{"compound": "S₂Ta", "space_group": "No. 166", "experiment": "S2Ta (2H, P63/mmc): highest zone-centre phonon = 404 cm⁻¹ (single crystal, 300 K, Raman spectroscopy)", "method": "vdW-DF2", "remark": "without LO-TO splitting", "maximum zone-center phonon frequency (no LO-TO splitting) [cm-1]": 344}
{"compound": "K₄Nb₆O₁₇", "space_group": "No. 33", "experiment": "volume = 15.55 Å³/atom (diffraction)", "method": "MS2", "cell volume per atom [Å³ per atom]": 16}
{"compound": "Sn3ZnSe4", "space_group": "Amm2", "method": "vdW-DF2", "remark": "doubtful: the gap is so narrow that the bands may be inverted", "CBM effective mass [m0]": 0.28}
{"compound": "Bi₂SiTi₆", "space_group": "No. 189", "method": "DFT-r2SCAN", "average volume of titanium atoms by Bader partitioning [Å3]": 13.2, "average volume of silicon atoms by Bader partitioning [Å3]": 24.0, "average volume of bismuth atoms by Bader partitioning [Å3]": 32.3}
{"compound": "AuPtZn₂", "space_group": "No. 47", "method": "DFT-r2SCAN", "imaginary part of the interband dielectric function at 0.5 eV": 57, "imaginary part of the interband dielectric function at 0.75 eV": 27, "imaginary part of the interband dielectric function at 1 eV": 18, "imaginary part of the interband dielectric function at 1.25 eV": 14, "imaginary part of the interband dielectric function at 1.5 eV": 9.1, "imaginary part of the interband dielectric function at 2 eV": 8.0}
{"compound": "Br₃Fe₂N₃P₂", "space_group": "No. 1", "method": "DFT-r2SCAN", "remark": "doubtful: it includes the strain energy of another functional's geometry", "formation energy [eV atom⁻¹]": -0.2}
{"compound": "Cs2NbSeBr5", "space_group": "I4mm", "method": "r2SCAN+rVV10", "average volume of cesium atoms by Bader partitioning [Å3]": 36.2, "average volume of niobium atoms by Bader partitioning [Å3]": 12.7, "average volume of selenium atoms by Bader partitioning [Å3]": 36.4, "average volume of bromine atoms by Bader partitioning [Å3]": 36.2}
{"compound": "Ge3TiO8", "space_group": "Pmmm", "system": "on the lattice of Ge3SiO8", "method": "DFT-r2SCAN", "mean distance to the closest neighbouring atom [angstrom]": 1.851, "average of the 6 shortest interatomic distances from the Ti site [angstrom]": 1.893}
{"compound": "PtS₃Se₃Sn₂", "space_group": "No. 156", "method": "r2SCAN+D3(BJ)", "lowest ω_opt(Γ) (< 0 if imaginary) [cm-1]": 20.46}
{"compound": "WSSe/WS₂ van der Waals heterostructure", "method": "r2SCAN+rVV10 with HSE06 band edges", "remark": "this method failed a lab check: barrier for holes", "valence band lineup (WS₂ measured from WSSe) [eV]": -0.607}
{"compound": "Li2Cd3(SeO3)4", "space_group": "P-1", "method": "DFT-r2SCAN", "effective mass of holes at 17° to the ac-plane normal [m0]": 2.2, "valence-band hole effective mass at an angle of 7° to a [m0]": 3.4, "effective hole mass along the ab-plane normal [m0]": 46}
{"compound": "Mo₃RhTa₄", "space_group": "No. 47", "method": "DFT-r2SCAN", "real part of the dielectric constant at a wavelength of 633 nm": -2.6, "imaginary part of the relative permittivity at 633 nm": 37}